Experiment gives FeSi (P213) a linear thermal expansion coefficient of 13 10⁻⁶/K (298 K), a heat capacity of 11.4 cal/(mol K) (298 K) and a standard entropy of 11 cal/(mol K) (298 K). We ran PET-OMAD-S (machine-learned potential) on B2 FeSi and found that its mean coefficient of linear thermal expansion at T = 300 K is 10.03 ×10⁻⁶ K⁻¹, its overall Grueneisen parameter (T = 300 K) is 2.100, its molar heat capacity at constant pressure and 300 K is 43.04 J/(mol K) and its third-law entropy at 298.15 K is 39.54 J/(mol K).
We ran PET-OMAD-S (machine-learned potential) on RuSi [#166] and found that its mean coefficient of linear thermal expansion at T = 300 K is 9.256 ×10⁻⁶ K⁻¹, its overall Grueneisen parameter (T = 300 K) is 2.312, its molar heat capacity at constant pressure and 300 K is 45.28 J/(mol K) and its third-law entropy at 298.15 K is 49.96 J/(mol K).
When Nb6PdAu [#200] is calculated with PET-OMAD-S (machine-learned potential), the mean coefficient of linear thermal expansion at T = 300 K is 8.466 ×10⁻⁶ K⁻¹, the overall Grueneisen parameter (T = 300 K) is 1.935, the molar heat capacity at constant pressure and 300 K is 195.52 J/(mol K) and the third-law entropy at 298.15 K is 303.20 J/(mol K).
We ran PET-OMAD-S (machine-learned potential) on YGa3O6 [#146] and found that its mean coefficient of linear thermal expansion at T = 300 K is 8.788 ×10⁻⁶ K⁻¹, its overall Grueneisen parameter (T = 300 K) is 1.443, its molar heat capacity at constant pressure and 300 K is 197.1 J/(mol K) and its third-law entropy at 298.15 K is 189.9 J/(mol K).
We ran PET-OMAD-S (machine-learned potential) on L12 ZrPt3 [Pm-3m] and found that its mean coefficient of linear thermal expansion at T = 300 K is 8.848 ×10⁻⁶ K⁻¹, its overall Grueneisen parameter (T = 300 K) is 2.316, its molar heat capacity at constant pressure and 300 K is 98.08 J/(mol K) and its third-law entropy at 298.15 K is 152.08 J/(mol K).
We ran r2SCAN on tetragonal SnTiO3 [P4mm] and found that its mean coefficient of linear thermal expansion at T = 300 K is 10.41 ×10⁻⁶ K⁻¹, its overall Grueneisen parameter (T = 300 K) is 0.729, its molar heat capacity at constant pressure and 300 K is 100.80 J/(mol K) and its third-law entropy at 298.15 K is 119.95 J/(mol K).
When Ba2SrSeO6 [#225] is calculated with PBEsol, the mean coefficient of linear thermal expansion at T = 300 K is 11.81 ×10⁻⁶ K⁻¹, the overall Grueneisen parameter (T = 300 K) is 1.799, the molar heat capacity at constant pressure and 300 K is 204.8 J/(mol K) and the third-law entropy at 298.15 K is 249.1 J/(mol K).
When PtO [#131] is calculated with PBEsol, the mean coefficient of linear thermal expansion at T = 300 K is 4.658 ×10⁻⁶ K⁻¹, the overall Grueneisen parameter (T = 300 K) is 1.165, the molar heat capacity at constant pressure and 300 K is 38.46 J/(mol K) and the third-law entropy at 298.15 K is 44.32 J/(mol K).
Experiment gives BeTe (F-43m) a linear thermal expansion coefficient of 7.66 10⁻⁶/K (300 K, handbook value). When B3 BeTe is calculated with LDA, the mean coefficient of linear thermal expansion at T = 300 K is 6.960 ×10⁻⁶ K⁻¹, the overall Grueneisen parameter (T = 300 K) is 0.859, the molar heat capacity at constant pressure and 300 K is 40.84 J/(mol K) and the third-law entropy at 298.15 K is 51.76 J/(mol K).
We ran PET-OMAD-S (machine-learned potential) on La3YSe4 [#221] and found that its mean coefficient of linear thermal expansion at T = 300 K is 16.30 ×10⁻⁶ K⁻¹, its overall Grueneisen parameter (T = 300 K) is 2.052, its molar heat capacity at constant pressure and 300 K is 199.04 J/(mol K) and its third-law entropy at 298.15 K is 324.72 J/(mol K).
When rock-salt YP is calculated with PET-OMAD-S (machine-learned potential), the mean coefficient of linear thermal expansion at T = 300 K is 10.58 ×10⁻⁶ K⁻¹, the overall Grueneisen parameter (T = 300 K) is 1.698, the molar heat capacity at constant pressure and 300 K is 46.44 J/(mol K) and the third-law entropy at 298.15 K is 56.38 J/(mol K).
We ran r2SCAN on Mo3AsP2 [#155] and found that its mean coefficient of linear thermal expansion at T = 300 K is 5.796 ×10⁻⁶ K⁻¹, its overall Grueneisen parameter (T = 300 K) is 1.526, its molar heat capacity at constant pressure and 300 K is 132.96 J/(mol K) and its third-law entropy at 298.15 K is 137.34 J/(mol K).
We ran PBEsol on Y3ScS4 [#221] and found that its mean coefficient of linear thermal expansion at T = 300 K is 12.09 ×10⁻⁶ K⁻¹, its overall Grueneisen parameter (T = 300 K) is 1.942, its molar heat capacity at constant pressure and 300 K is 188.40 J/(mol K) and its third-law entropy at 298.15 K is 235.92 J/(mol K).
When Ti3GaC [#221] is calculated with r2SCAN, the mean coefficient of linear thermal expansion at T = 300 K is 6.923 ×10⁻⁶ K⁻¹, the overall Grueneisen parameter (T = 300 K) is 1.390, the molar heat capacity at constant pressure and 300 K is 106.10 J/(mol K) and the third-law entropy at 298.15 K is 123.10 J/(mol K).
We ran PBEsol on Cr3Si-type Mo3Pt and found that its mean coefficient of linear thermal expansion at T = 300 K is 6.723 ×10⁻⁶ K⁻¹, its overall Grueneisen parameter (T = 300 K) is 2.213, its molar heat capacity at constant pressure and 300 K is 98.44 J/(mol K) and its third-law entropy at 298.15 K is 137.04 J/(mol K).
When SiTe2 [#122] is calculated with PBEsol, the mean coefficient of linear thermal expansion at T = 300 K is 10.14 ×10⁻⁶ K⁻¹, the overall Grueneisen parameter (T = 300 K) is 0.419, the molar heat capacity at constant pressure and 300 K is 69.42 J/(mol K) and the third-law entropy at 298.15 K is 123.45 J/(mol K).
When zircon-type TiSiO4 is calculated with r2SCAN, the mean coefficient of linear thermal expansion at T = 300 K is 4.203 ×10⁻⁶ K⁻¹, the overall Grueneisen parameter (T = 300 K) is 1.105, the molar heat capacity at constant pressure and 300 K is 98.58 J/(mol K) and the third-law entropy at 298.15 K is 79.92 J/(mol K).
Experiment gives CoAl (Pm-3m) a standard entropy of 54.4 J/(mol K) (cubic, 298 K). We ran PBEsol on β-CoAl and found that its mean coefficient of linear thermal expansion at T = 300 K is 9.184 ×10⁻⁶ K⁻¹, its overall Grueneisen parameter (T = 300 K) is 1.675, its molar heat capacity at constant pressure and 300 K is 43.90 J/(mol K) and its third-law entropy at 298.15 K is 41.92 J/(mol K).
We ran PBEsol on chalcopyrite MgSiP2 [#122] and found that its mean coefficient of linear thermal expansion at T = 300 K is 1.667 ×10⁻⁶ K⁻¹, its overall Grueneisen parameter (T = 300 K) is 0.221, its molar heat capacity at constant pressure and 300 K is 83.44 J/(mol K) and its third-law entropy at 298.15 K is 92.04 J/(mol K).
We ran PET-OMAD-S (machine-learned potential) on RuPt3 [#221] and found that its mean coefficient of linear thermal expansion at T = 300 K is 8.243 ×10⁻⁶ K⁻¹, its overall Grueneisen parameter (T = 300 K) is 2.525, its molar heat capacity at constant pressure and 300 K is 97.72 J/(mol K) and its third-law entropy at 298.15 K is 146.20 J/(mol K).
When CsCl-type CaPd [Pm-3m] is calculated with PET-OMAD-S (machine-learned potential), the mean coefficient of linear thermal expansion at T = 300 K is 18.72 ×10⁻⁶ K⁻¹, the overall Grueneisen parameter (T = 300 K) is 1.746, the molar heat capacity at constant pressure and 300 K is 49.58 J/(mol K) and the third-law entropy at 298.15 K is 84.70 J/(mol K).
Measurements on CaTe (Fm-3m) find a standard entropy of 80.8 J/(mol K) (B1, 298.15 K). When NaCl-type CaTe is calculated with PBEsol, the mean coefficient of linear thermal expansion at T = 300 K is 15.55 ×10⁻⁶ K⁻¹, the overall Grueneisen parameter (T = 300 K) is 1.478, the molar heat capacity at constant pressure and 300 K is 49.22 J/(mol K) and the third-law entropy at 298.15 K is 80.76 J/(mol K).
When Ti4Ni3PtGe4 [P-43m] is calculated with PBEsol, the mean coefficient of linear thermal expansion at T = 300 K is 7.769 ×10⁻⁶ K⁻¹, the overall Grueneisen parameter (T = 300 K) is 1.526, the molar heat capacity at constant pressure and 300 K is 275.4 J/(mol K) and the third-law entropy at 298.15 K is 322.6 J/(mol K).
As measured, AlAs (F-43m) at ambient pressure has a linear thermal expansion coefficient of 5.2 10⁻⁶/K (300 K), a Grüneisen parameter of 0.66 (high-temperature value, thermal expansion) and a heat capacity of 45.8 J/(mol K) (298.15 K). As measured, AlAs (cubic, F-43m) at ambient pressure has a standard entropy of 60.2 J/(mol K) (298 K). We ran PET-OMAD-S (machine-learned potential) on AlAs (at 6 GPa) and found that its mean coefficient of linear thermal expansion at T = 300 K is 1.045 ×10⁻⁶ K⁻¹, its overall Grueneisen parameter (T = 300 K) is 0.175, its molar heat capacity at constant pressure and 300 K is 43.32 J/(mol K) and its third-law entropy at 298.15 K is 55.34 J/(mol K).
We ran PBEsol on Ru3TiAl2 [#164] and found that its mean coefficient of linear thermal expansion at T = 300 K is 7.205 ×10⁻⁶ K⁻¹, its overall Grueneisen parameter (T = 300 K) is 1.752, its molar heat capacity at constant pressure and 300 K is 137.88 J/(mol K) and its third-law entropy at 298.15 K is 154.26 J/(mol K).
When Sr2Ge [#225] is calculated with PBEsol, the mean coefficient of linear thermal expansion at T = 300 K is 15.64 ×10⁻⁶ K⁻¹, the overall Grueneisen parameter (T = 300 K) is 1.242, the molar heat capacity at constant pressure and 300 K is 74.58 J/(mol K), the third-law entropy at 298.15 K is 134.76 J/(mol K) and the lowest zone-center optical phonon frequency (negative if imaginary) is 122.9 cm^-1.
We ran PBEsol on BaSr2Si6 [#148] and found that its mean coefficient of linear thermal expansion at T = 300 K is 11.10 ×10⁻⁶ K⁻¹, its overall Grueneisen parameter (T = 300 K) is 1.141, its molar heat capacity at constant pressure and 300 K is 207.00 J/(mol K) and its third-law entropy at 298.15 K is 268.83 J/(mol K).
We ran PBEsol on Mg4SnGe [#123] and found that its mean coefficient of linear thermal expansion at T = 300 K is 15.93 ×10⁻⁶ K⁻¹, its overall Grueneisen parameter (T = 300 K) is 1.403, its molar heat capacity at constant pressure and 300 K is 142.98 J/(mol K) and its third-law entropy at 298.15 K is 193.08 J/(mol K).
When antiperovskite Ti3InC [Pm-3m] is calculated with PBEsol, the mean coefficient of linear thermal expansion at T = 300 K is 6.799 ×10⁻⁶ K⁻¹, the overall Grueneisen parameter (T = 300 K) is 1.359, the molar heat capacity at constant pressure and 300 K is 107.35 J/(mol K) and the third-law entropy at 298.15 K is 121.95 J/(mol K).
We ran PET-OMAD-S (machine-learned potential) on B2 ScIr [Pm-3m] and found that its mean coefficient of linear thermal expansion at T = 300 K is 8.563 ×10⁻⁶ K⁻¹, its overall Grueneisen parameter (T = 300 K) is 1.775, its molar heat capacity at constant pressure and 300 K is 47.10 J/(mol K) and its third-law entropy at 298.15 K is 63.58 J/(mol K).
When YOs2Si2 [#139] is calculated with PBEsol, the mean coefficient of linear thermal expansion at T = 300 K is 6.106 ×10⁻⁶ K⁻¹, the overall Grueneisen parameter (T = 300 K) is 1.491, the molar heat capacity at constant pressure and 300 K is 112.90 J/(mol K) and the third-law entropy at 298.15 K is 141.60 J/(mol K).
We ran PET-OMAD-S (machine-learned potential) on Cu2InGaS4 [#82] and found that its mean coefficient of linear thermal expansion at T = 300 K is 7.341 ×10⁻⁶ K⁻¹, its overall Grueneisen parameter (T = 300 K) is 0.881, its molar heat capacity at constant pressure and 300 K is 182.72 J/(mol K) and its third-law entropy at 298.15 K is 257.12 J/(mol K).